Calculated properties

## scheelite-type gadolinium vanadate
r²SCAN results
remark: without LO-TO splitting
top optical phonon: 847 cm⁻¹
experiment: highest zone-centre phonon = 830 cm⁻¹ (Raman)

## MgWRh₂ in No. 123, (100) plane strained biaxially by +1.5%
r²SCAN results
remark: without LO-TO splitting
top optical phonon: 272 cm⁻¹